Computed values

With HSE06 hybrid DFT, we obtain for hexagonal tin arsenide SnAs [P6₃/mmc] a mean atomic volume of 24 Å3/atom.
With r2SCAN meta-GGA, we obtain for tetragonal HfPd₉Zn₂ intermetallic [P4/mmm] a Hf 5d PDOS at EF (states/eV/Hf atom) of 0.47, a Pd 4d PDOS at EF (states/eV/Pd atom) of 0.87 and a Zn 3d PDOS at EF (states/eV/Zn atom) of 0.014.
With DFT (PBEsol), we obtain for Gd3NiAg2 [P4/mmm] a C13 of 63.48 GPa, a C33 of 100.3 GPa, a C44 of 27.95 GPa, a highest spin moment of any atom of 7.106 μ_B, a Poisson's ratio νH in the Hill approximation of 0.354 and a polycrystalline longitudinal sound velocity of 3.346 km s⁻¹.
Calculations on the (0 1 0) face of monoclinic silver platinum fluoride AgPtF₅ [C2/c] (top layer 2 F, then Ag, from the bulk band edges) with HSE06 hybrid DFT yield a surface electron affinity of 6.4 eV.
Calculations on Cs2W2O7 [P21/c] with r2SCAN meta-GGA yield a mean atomic volume of 17 Å3/atom.
Calculations on orthorhombic AcPS [Pnma] with r2SCAN+rVV10 yield a ΔE_hull of 0.0 meV atom⁻¹, a cohesive energy per atom of 5.39 eV atom⁻¹, a mass density of 6.34 g/cm3 and a formation energy per atom including spin-orbit coupling of -1.900 eV atom⁻¹.
With r2SCAN+rVV10, we obtain for orthorhombic rubidium strontium chloride Rb₂SrCl₄ [Pbam] a mean atomic volume of 33 Å3/atom.
Calculations on the (10-17) face of hexagonal vanadium osmium iridium boride V₉Os₃Ir₂B₂₂ [P-6m2] with r2SCAN meta-GGA yield a surface formation energy of 3.2 J m⁻².
Calculations on B2 MnNi [Pm-3m] with r2SCAN meta-GGA yield an average net Bader charge per Mn atom of 0.59 e and an average net Bader charge per Ni atom of -0.59 e.
Calculations on U3Ru4Al12 [P63/mmc] with r2SCAN meta-GGA yield a dNN(Ru–Al) of 2.36 Å and a dNN(U–Al) of 3.01 Å.
Calculations on the (1 0 0) face of orthorhombic Hf₃O₃N₂ [Cmcm] (top layer Hf₃O₃N₂, then Hf₃O₃N₂) with r2SCAN meta-GGA yield a surface formation energy of 1.3 J m⁻².
Calculations on holes in hexagonal lithium samarium germanide LiSmGe [P-62m] with r2SCAN + spin-orbit coupling (remark: The undoped crystal's own electrons and holes change the coefficient by 10 μV/K or more up to 10²⁰ per cm³ at 300 K, up to 10²⁰ at 600 K and up to 10²¹ at 900 K, and the second set's often at heavier doping and lower temperature too. Those values, of which some even have their sign reversed, hang on the overlap, and on giving electrons and holes the same relaxation time. r2SCAN can close a real gap. In the DFT code and without spin-orbit coupling, HSE06 gives these bands no gap) yield a (S²σ/τ)_max at T = 600 K subject to abs(S) ≥ 100 μV/K of 31 ×10¹⁰ W/(m K² s).
Calculations on ZnNiF4 [Cmmm] with r2SCAN+U yield a ΔE_hull of 2 meV atom⁻¹ and a mass density of 4.88 g/cm3.
Calculations on orthorhombic gallium aluminum oxide GaAlO₃ [Pna2₁] with r2SCAN meta-GGA yield a total (electronic + ionic) dielectric constant of 13.
Calculations on rhombohedral lanthanum molybdenum telluride LaMo₆Te₈ [R-3] with r2SCAN+rVV10 yield a ΔHf of -0.5 eV atom⁻¹.
With r2SCAN meta-GGA, we obtain for a sheet of PbFBr an electron effective mass of 0.44 m_0.
With r2SCAN+U, we obtain for MgFeO3 [R-3] a max. phonon frequency of 657 cm⁻¹, a phonon band center of 381 cm⁻¹, a ΘD from the first moment of the phonon DOS of 731 K, a maximum phonon gap of 6 cm⁻¹, a ZPE of 70.9 meV atom⁻¹ and a mass-specific isochoric heat capacity at 298 K of 0.729 J/g·K.
With GW (G₀W₀@HSE06), we obtain for triclinic RbCsHOCl [P1] (+0.75% biaxial strain in the (001) plane) a calculated band gap of 6.0 eV.
Calculations on Mg2Co3CrS8 [R-3m] (at 300 K) with r2SCAN meta-GGA yield a κL along a of 20 W/(m·K), a LTC along the b-axis of 20 W/(m·K) and a c-axis phonon thermal conductivity kph of 20 W/(m·K).
With HSE06 hybrid DFT, we obtain for a Se dopant on a S site (next to 4 Ag and 2 Y) in monoclinic calcium yttrium silver sulfide CaYAgS₃ [C2/m] (1 in 18) a calculated widest band gap in the vicinity of the Fermi level of 1.501 eV and a calculated energy separation between the highest filled and lowest empty states of 1.501 eV.
Calculations on B19′ TiNi with HSE06 hybrid DFT yield a calculated band gap of 0.0 eV. When it is measured, the band gap is 0 eV (martensite, metallic, no gap).
Calculations on hexagonal Rb₂Mo₃O₁₂Se [P6₃] with r2SCAN meta-GGA yield an in-plane (ab) electron effective mass of 6.0 m_0.
With HSE06 hybrid DFT, we obtain for B2 MgO a calculated smallest direct band-gap energy Eg,dir of 5.29 eV and a calculated Eg^SOC of 4.19 eV. Experimentally, MgO (Fm-3m) has a band gap of 7.8 eV. Experimentally, MgO (rock-salt, Fm-3m) has a band gap of 7.8 eV (approximate).
Calculations on Fd-3m TiW(110) [bcc (110)] on a Pm-3m LaAlO₃(110) substrate with r2SCAN+rVV10 (remark: this method failed a lab check: work of separation) yield a work per unit area to separate the interface into two free surfaces of 2.26 J m⁻².